Simulation summary

Li2ZrN2 (P-3m1), -0.8% biaxial strain in the (0001) plane | DFT-LDA | hole mass (harmonic mean over directions): 0.502 m_e | energy relative to the unstrained cell: 1.885 meV/atom | mean in-plane stress, positive in tension: -3.477 GPa
rocksalt MgSe | SCAN | volume: 20.4 Å³/atom
As3La2Pt3Rb (P-6m2, No. 187) | r2SCAN meta-GGA | formation energy: -1.16 eV/atom
N3NbTa2 (P-6, No. 174) | r2SCAN meta-GGA | resistivity times mean free path, ρλ (along c): 39.03 10⁻¹⁶ Ω m² | Poisson's ratio (Hill average): 0.246 | longitudinal speed of sound in a polycrystal: 6.867 km/s | transverse speed of sound in a polycrystal: 3.984 km/s | elastic Debye temperature: 584.7 K
CoMoTa2 (110) (Fm-3m, No. 225), 8.9 Å film | rev-vdW-DF2 (remark: doubtful: it includes the strain energy of another functional's geometry) | surface energy: 2.77 J/m2
Ag, +4.5% shear strain between [110] and [001] | DFT (PBE) | density of states within about 0.2 eV of the Fermi level: 0.260 states/eV per atom | mean Fermi velocity: 14.19 10⁵ m/s | Drude plasma energy (mean over directions): 9.225 eV | resistivity times mean free path, ρλ (mean over directions): 8.365 10⁻¹⁶ Ω m²; vs measured: unstrained Ag (Fm-3m): plasma energy = 9.2 eV (Drude plasma energy)
Au2AgSn (P-6m2) | r2SCAN meta-GGA | volume: 21.8 Å³/atom
Ruddlesden-Popper Ba2O4Sn | DFT-LDA | volume: 15.8 Å³/atom; vs measured: volume = 16.17 Å³/atom (diffraction)